Fe(110) on In2O3(110) (bixbyite structure) | r²SCAN+rVV10 (remark: this method failed a lab check: a work of adhesion's change between two substrates) | work of separation (WoS): 2.30 J/m² | metal–substrate work of adhesion Wa (not exceeding 2σ_metal): 2.30 J/m² | contact angle: 101 degrees
CdIn2S4 (cadmium indium sulfide) (I-42m) | r2SCAN meta-GGA | atomic volume: 26 Å3/atom [measured: CdIn2S4 (Fd-3m): volume 22.48 Å³/atom (diffraction)]
P4/mmm MnIr(101) on P42/mnm CrO2(101) | r²SCAN+rVV10 | work of interfacial separation: 2.95 J/m² | minimum distance across the interface d_min: 2.00 Å | contact potential difference V_CPD: -0.87 eV
CdMg3O4 (Cmmm) | HSE06 hybrid DFT | theoretical energy band gap: 4.0 eV
AgPdBr6 (C2/m), +1.5% (001) biaxial strain | r²SCAN+D3(BJ) | atomic volume: 29 Å3/atom
SnCaSe3 (R-3) | r²SCAN+rVV10 | phonon cutoff frequency: 246 cm-1 | highest LO phonon frequency at Γ: 246 cm-1 | phonon band centre: 139 cm-1 | Debye temperature θD from the average phonon frequency: 266 K | largest phonon DOS gap: 0 cm-1 | E_ZPE: 25.8 meV per atom
Fm-3m ThGe (100)/P42/nmc ZrO2 (100) interface | r²SCAN+rVV10 (remark: this method failed a lab check: work of separation) | work of interfacial separation: 1.44 J/m²
Al4CO4 (Cmc21), F on O's site, site 4a at 0 0.44 0.7 | r²SCAN with HSE06 band edges | number of singly occupied orbitals in the +1 charge state: 0.00 | number of singly occupied orbitals in the 0 charge state: 1 | number of singly occupied orbitals in the -1 charge state: 0.00
Ti5MnTe10 (P-1) | r²SCAN+rVV10 | magnitude of the Mn spin magnetic moment with spin-orbit coupling: 4.15 Bohr magnetons | total spin magnetic moment with spin-orbit coupling: 2.68 μB per formula unit
Al4Zn3Ca (P4/mmm) | r2SCAN meta-GGA | plasma energy ħω_p: 5.58 eV | RMS Fermi velocity: 9.02 ×10⁵ m/s | bulk resistivity × electron mean free path: 15.2 ×10⁻¹⁶ Ω m² | lowest Drude plasma frequency: 3.86 eV | maximum plasma energy ħω_p: 6.26 eV | resistivity scaling figure of merit ρλ for the best axis: 12.4 ×10⁻¹⁶ Ω m²
NiGe2SiO7 (P1) | DFT (PBEsol) | atomic volume: 10 Å3/atom
CN (Pnnm), mobile holes (h⁺) | r²SCAN + spin-orbit coupling | S at carrier concentration 1e+18 cm⁻³ and T = 600 K: 538 uV/K | S at carrier concentration 1e+19 cm⁻³ and T = 600 K: 341 uV/K | S at carrier concentration 1e+20 cm⁻³ and T = 600 K: 157 uV/K | S at carrier concentration 1e+21 cm⁻³ and T = 600 K: 42 uV/K
In6MgSr (P4/mmm) | r2SCAN meta-GGA | EFG Vzz (Sr): 2.74 ×10²¹ V/m² | asymmetry parameter η of the Sr EFG tensor: 0.00 | Sr quadrupolar coupling magnitude: 20.2 MHz | highest NQR transition frequency for Sr: 3.37 MHz | EFG Vzz (Mg): -0.77 ×10²¹ V/m² | asymmetry parameter η of the Mg EFG tensor: 0.00
ZrGeSe3S (Cmc21), negative charge carriers (e⁻) | HSE06 + spin-orbit coupling | S at carrier concentration 1e+18 cm⁻³ and T = 600 K: -634 uV/K | S at carrier concentration 1e+19 cm⁻³ and T = 600 K: -436 uV/K | S at carrier concentration 1e+20 cm⁻³ and T = 600 K: -247 uV/K | S at carrier concentration 1e+21 cm⁻³ and T = 600 K: -81 uV/K
PaPbBa2S6 (P21/c) | r²SCAN+rVV10 | plasma energy ħω_p: 1.30 eV | RMS Fermi velocity: 2.12 ×10⁵ m/s | bulk resistivity × electron mean free path: 62.9 ×10⁻¹⁶ Ω m² | lowest Drude plasma frequency: 1.23 eV | maximum plasma energy ħω_p: 1.42 eV | resistivity scaling figure of merit ρλ for the best axis: 58.1 ×10⁻¹⁶ Ω m²
MoTiNb4 (P-3m1) | DFT (PBEsol) | DOS within ~0.2 eV of EF: 1.308 states/eV per atom | direction-averaged Drude plasma frequency: 6.381 eV | Drude plasma frequency for light polarized in the basal plane: 6.399 eV | c-axis Drude plasma frequency: 6.345 eV | orientationally averaged ρλ figure of merit: 5.757 10⁻¹⁶ Ω m² | (ρλ)_ab: 5.799 10⁻¹⁶ Ω m²
Cu3Si (P4/mmm) | HSE06 hybrid DFT | theoretical energy band gap: 0.0 eV
GaAg5 (C2/m) | r2SCAN meta-GGA | bare conduction-electron plasma energy Ep: 7.72 eV | minimum principal-axis bare plasma energy ħω_p,min: 7.48 eV | plasmonic quality factor −ε1/ε2 at 633 nm: 2.0 | solar absorptance of an opaque sample: 18 % | daylight transmittance of a 10 nm film: 36 % | spectral extent of optical hyperbolicity: 0.00 eV
Au2Ca2PSb (P3m1), under 2 GPa pressure | DFT (PBEsol) | lowest ω_opt(Γ) (< 0 if imaginary): 57.72 cm-1
KTlCuBr4 (P21/m) | r²SCAN+rVV10 | energy above the ground-state hull: 34 meV per atom | E_coh: 2.89 eV/atom | D_calc: 4.87 g/cm3 | formation energy with SOC: -0.961 eV/atom
(10-12)-oriented ZnAuZr surface (P63/mmc) | r2SCAN meta-GGA | surface energy γ: 1.5 J/m²
TaPtTe5 (Cmcm) | r²SCAN+rVV10 | average partial charge on platinum by Bader partitioning: -0.48 e | average partial charge on tantalum by Bader partitioning: 1.40 e | average partial charge on tellurium by Bader partitioning: -0.18 e
PdRh3Te8 (C2/m) | r²SCAN+rVV10 | density of states at the Fermi level: 0.43 per eV per atom
BiCuHf (I4/mmm) | r²SCAN+rVV10 | formation energy per atom: -0.1 eV/atom
Ir2AgZn4 (Cmmm) | r²SCAN+SOC | formation energy per atom: -0.2 eV/atom
Ti3HfO8 (P-1), T = 600 K | r2SCAN meta-GGA | a-axis lattice thermal conductivity: 2.6 W/(m K) | b-direction phonon thermal conductivity kph: 2.5 W/(m K) | LTC along the c-axis: 2.8 W/(m K)
C20H16Br2 (P-1) | HSE06+D3 | theoretical minimum direct energy gap: 4.335 eV
IrZrB4 (Pbam) | r2SCAN meta-GGA | closest B–B contact distance: 1.69 Å | shortest Ir–B distance: 2.21 Å | shortest Zr–B distance: 2.55 Å
δ′-niobium nitride | r2SCAN meta-GGA | second-order elastic constant C11: 618 GPa | second-order elastic constant C12: 223 GPa | second-order elastic constant C13: 164 GPa | second-order elastic constant C33: 668 GPa | second-order elastic constant C44: 210 GPa
WBaO3F2 (Pm) | r2SCAN meta-GGA | formation energy per atom: -3.1 eV/atom
Pb3Ge10Te10S3 (R3), temperature: 300 | r²SCAN+rVV10 | maximum directional lattice thermal conductivity at room temperature from the Boltzmann transport equation with r2SCAN: 0.98 W/(m K) | mean κ_lat at room temperature with no phonon–isotope scattering (r2SCAN phonon BTE): 0.85 W/(m K) | proportion of heat-carrying phonon scattering due to four-phonon interactions in an r2SCAN BTE calculation at room temperature: 7.6 % | phonon mean free path at 50% cumulative lattice thermal conductivity at room temperature (BTE, r2SCAN): 26.5 nm | r2SCAN phonon thermal conductivity in the a direction at room temperature from Boltzmann transport theory: 0.98 W/(m K) | lattice thermal conductivity along the b axis at room temperature (BTE, r2SCAN): 0.98 W/(m K)
MgY2Ge2 (P4/mbm) | r2SCAN meta-GGA | G-modulus: 61.3 GPa | Young modulus: 146 GPa | Poisson's coefficient ν: 0.19 | D_calc: 5.16 g/cm3 | B: 77.8 GPa | universal anisotropy: 0.36